{"compound": "wurtzite cadmium selenide", "method": "PBE", "volume [Å³ per atom]": 29.7, "measured": "volume 28.05 Å³/atom (diffraction)"}
{"compound": "ZnHgS2", "space_group": "Pmn21", "method": "Stillinger-Weber (force field)", "volume [Å³ per atom]": 24.6}
{"compound": "ZrNi4Zn", "space_group": "F-43m, no. 216", "method": "r2SCAN", "volume [Å³ per atom]": 12.6}
{"compound": "Sn7Si2C3", "space_group": "Cm, no. 8", "method": "PBEsol", "volume [Å³ per atom]": 22.0}
{"compound": "NbPd2P2", "space_group": "P-3m1, no. 164", "method": "AM05", "volume [Å³ per atom]": 15.3}
{"compound": "AuSbAs2", "space_group": "I-42d, no. 122", "method": "HISS", "volume [Å³ per atom]": 26.4}
{"compound": "CaCuN", "space_group": "P4_2/mmc, no. 131", "method": "PBEsol", "volume [Å³ per atom]": 14.9}
{"compound": "Tl2SbI5", "space_group": "C2/m, no. 12", "method": "r2SCAN+rVV10", "volume [Å³ per atom]": 43.2}
{"compound": "Nb0.733Ti0.267C", "space_group": "Fm-3m", "system": "random alloy", "method": "r2SCAN", "volume [Å³ per atom]": 11.0}
{"compound": "BaY2PdO5", "space_group": "P4/mbm, no. 127", "method": "r2SCAN", "volume [Å³ per atom]": 13.9, "measured": "volume 13.78 Å³/atom (diffraction)"}
{"compound": "HgAl2Te4", "space_group": "I-4, no. 82", "method": "r2SCAN+rVV10", "volume [Å³ per atom]": 32.3}
{"compound": "C12H8ClN3OS", "space_group": "P-1, no. 2", "method": "r2SCAN+rVV10", "volume [Å³ per atom]": 11.4}
{"compound": "PdZrO4", "space_group": "Cmmm, no. 65", "method": "r2SCAN", "volume [Å³ per atom]": 11.8}
{"compound": "C18H11BF2N2O2", "space_group": "P2_1, no. 4", "method": "r2SCAN+rVV10", "volume [Å³ per atom]": 9.6}
{"compound": "Ti2Ni2Au", "space_group": "P4/mbm, no. 127", "method": "SevenNet-l3i5 (machine-learned potential)", "volume [Å³ per atom]": 14.4}
{"compound": "PbCuGe2O6", "space_group": "Pbca, no. 61", "method": "r2SCAN+U", "volume [Å³ per atom]": 12.7}
{"compound": "Na3SeO4F", "space_group": "I4/mcm", "method": "PBEsol", "volume [Å³ per atom]": 12.9}
{"compound": "Bi3Te2Se2", "space_group": "C2/m", "method": "r2SCAN+rVV10", "volume [Å³ per atom]": 32.8}
{"compound": "K3AlBr6", "space_group": "Cmc2_1, no. 36", "method": "r2SCAN+rVV10", "volume [Å³ per atom]": 35.8}
{"compound": "Ge2Sb2Se5", "space_group": "P-3m1, no. 164", "system": "P-3m1 ordering, 43% unlike pairs", "method": "r2SCAN+rVV10", "volume [Å³ per atom]": 25.2}
{"compound": "MAX-phase V2GeC", "method": "r2SCAN", "volume [Å³ per atom]": 11.7}
{"compound": "C6H5ClN2O", "space_group": "P2_1/c, no. 14", "method": "r2SCAN+rVV10", "volume [Å³ per atom]": 10.5, "measured": "volume 11.26 Å³/atom (293 K, diffraction)"}
{"compound": "TiTaNb2N4", "space_group": "P4mm, no. 99", "method": "PET-OMat-S (machine-learned potential)", "volume [Å³ per atom]": 10.7}
{"compound": "In4NPAs2", "space_group": "R3m, no. 160", "system": "under uniaxial strain of -2% in the [1-100] direction", "method": "SevenNet-0 (machine-learned potential)", "volume [Å³ per atom]": 24.9}
{"compound": "La2OTeS", "space_group": "Ima2, no. 46", "method": "r2SCAN", "volume [Å³ per atom]": 25.7}
{"compound": "Mg2Zn", "space_group": "P-62m, no. 189", "method": "r2SCAN", "volume [Å³ per atom]": 19.1}
{"compound": "YRhWO6", "space_group": "Pna21", "method": "r2SCAN", "volume [Å³ per atom]": 11.7}
{"compound": "baddeleyite-type lutetium oxyfluoride", "method": "r2SCAN+SOC", "volume [Å³ per atom]": 13.3}
{"compound": "InGaSe2", "space_group": "Pmma, no. 51", "method": "PET-MAD-S 1.6+D3(BJ) (machine-learned potential)", "volume [Å³ per atom]": 27.1}
{"compound": "La3LuO6", "space_group": "C2/m, no. 12", "method": "r2SCAN", "volume [Å³ per atom]": 15.9}
{"compound": "kosnarite (potassium zirconium phosphate)", "method": "r2SCAN", "volume [Å³ per atom]": 14.8, "measured": "volume 14.53 Å³/atom (diffraction)"}
{"compound": "Y2GaSiI2", "space_group": "P3m1, no. 156", "method": "r2SCAN", "volume [Å³ per atom]": 28.9}